[HSE06] tetragonal Ti6CN2 (001) surface [P4_2/mnm, tetragonal], 18.2-Å-thick slab: theoretical electronic band gap = 0.00 eV
[r2SCAN+rVV10] Sc6As2SeS [Pm]: theoretical electronic band gap = 0.00 eV
[HSE06] Ta2O4.667Se0.333 [C2/c, monoclinic], randomly substituted solid solution (remark: The cell didn't keep the structure that is given, since its atoms moved up to 0.9 Å from their sites, so its values are those of a distorted form): theoretical electronic band gap = 1.99 eV
[HSE06] orthorhombic copper tantalum oxide CuTa2O6 [Imm2, orthorhombic]: theoretical electronic band gap = 3.15 eV [measured: CuTa2O6 (phase not stated): band gap 2.4 eV]
[HSE06] hexagonal BN [P-6m2, hexagonal]: theoretical electronic band gap = 5.67 eV [measured: optical gap 6.04 eV (deep-UV cryogenic micro-photoluminescence of the exciton)]
[PBEsol] K2ReF6 [P-3m1]: theoretical electronic band gap = 1.49 eV
[r2SCAN+rVV10] rhombohedral yttrium sulfide Y2S3 [R-3c, rhombohedral]: theoretical electronic band gap = 2.82 eV [measured: Y2S3 (monoclinic, P21/m): band gap 2.58 eV]
[HSE06] rhombohedral calcium zinc manganese oxide Ca3ZnMnO6 [R-3c, rhombohedral]: theoretical electronic band gap = 4.30 eV
[PBE0] tetragonal lithium barium phosphide Li2BaP2 [I4/mmm, tetragonal]: theoretical electronic band gap = 1.48 eV
[r2SCAN+rVV10] orthorhombic CuGeO3 [Pmma, orthorhombic]: theoretical electronic band gap = 1.65 eV [measured: band gap 3.5 eV (orthorhombic chain germanate, optical absorption)]
[MS0] NbMnAl [P63/mmc], spins ferromagnetic: theoretical electronic band gap = 0.00 eV
[r2SCAN] cubic magnesium titanium oxide MgTi2O4 [Fd-3m, cubic], -3.6% (111) biaxial strain: theoretical electronic band gap = 0.00 eV
[HSE06] Ga5P3Se3 [Pmc21]: theoretical electronic band gap = 2.12 eV
[r2SCAN0] monoclinic MgZn4Se4Te [C2, monoclinic]: theoretical electronic band gap = 3.05 eV
[DD-r2SCANH with spin-orbit coupling] triclinic Na3LuY2(P2S6)3 [P-1, triclinic]: theoretical electronic band gap = 4.14 eV
[r2SCAN] trigonal lead cadmium uranium oxide PbCdUO6 [P312, trigonal]: theoretical electronic band gap = 1.75 eV